Compound, Symmetry, Case, Functional, Theoretical bandgap energy [eV], expt.
K2ZnGeS4, I-4, -, DD-RSH-CAM with spin-orbit coupling, 4.62, -
LaZrBr₂, -, 2D form, LDA, 0.00, -
LiSrLaCl₆, P3, -, HSE06, 6.07, -
CeSiO₄, Cmcm, -, r2SCAN+rVV10, 1.41, -
BaClI, P4/nmm, -, PBEsol, 3.44, -
Cu₂Al₃, P-3m1, -, PW91, 0.00, -
NaAlS₂, I4/mcm, -, HSE06, 4.39, -
In, I4/mmm, -, PBEsol, 0.00, "band gap = 0 eV (a metal, no gap)"
MoCr2Si6, C222, +1% biaxial strain in the (010) plane, optB86b-vdW, 0.24, -
MoNi₄Rh₄, I4/mmm, -, PBE, 0.00, -
Ba₃ZnON₂, P4/mmm, -, DD-r2SCANH with spin-orbit coupling, 1.56, -
ordered K₀.₅Na₀.₅S, P6₃/mmc, -, HSE06, 2.29, -
Ca₂ZnN₂, I4/mmm, +0.8% equibiaxial strain in (001), HSE06@PBE, 1.87, "Ca2ZnN2 (I4/mmm): optical gap = 1.6 eV (roughly, an indirect gap, at 300 K, by diffuse reflectance, on a polycrystal)"
α-SnSe, Pnma, -, DD-RSH-CAM with spin-orbit coupling, 0.94, band gap = 0.88 eV (B29)
Cs₂SnO₂, P2₁/c, -, r2SCAN+rVV10, 2.23, -
wurtzite BP, -, -2.4% equibiaxial strain in (11-20), HSE06, 1.20, unstrained BP (F-43m): band gap = 2.1 eV (indirect)
AlBN₂, Cm, -, HSE06@PBE, 5.65, -
KSnSeCl, Pmn2₁, -, HSE06, 1.36, -
CaHgI₃, P-31m, -, r2SCAN+rVV10, 1.01, -
B1 SrO, -, "biaxially strained by +1% in the (111) plane, cell otherwise fixed", GW (G0W0@PBE), 4.88, unstrained SrO (Fm-3m): band gap = 5.8 eV
AgCrSe₂, R3m, -, HSE06, 1.25, "band gap = 0.5 eV (ordered layered phase, single crystal, optical conductivity from reflectivity)"
rock-salt HfN, Fm-3m, under uniaxial strain of +0.8% in the [110] direction, r²SCAN, 0.00, "unstrained HfN (Fm-3m): band gap = 0 eV (a metal, no gap)"
rock-salt NaF, -, -, HSE06, 8.64, band gap = 11.5 eV (approximate value)
half-Heusler MnNiSb, F-43m, -, r²SCAN, 0.00, "band gap = 0 eV (C1_b half-Heusler, metallic, no gap)"
chrysoberyl (BeAl₂O₄), -, -, PBE0, 9.13, "band gap = 9.0 eV (chrysoberyl, single crystal)"
Ru₂RhCo₂, R3m, "(11-20) slab, film thickness 7.8 Å", r²SCAN, 0.00, -
BaCdO₂, Pnma, -, r2SCANh, 2.19, -
H₃IO₃·H₂O, P2₁, -, r2SCAN+D4, 2.87, -
Li₄B₃C, P-3m1, -, r2SCAN+rVV10, 0.00, -
Li3BaCd2P3, R3m, -, HSE06, 1.38, -
GeS, R3m, "(11-20) slab, film thickness 5.6 Å", HSE06@PBE, 1.09, bulk GeS (Pnma): band gap = 1.8 eV (300 K)
Rb₃WO₄F, I4/mcm, -, DD-r2SCANH with spin-orbit coupling, 9.05, -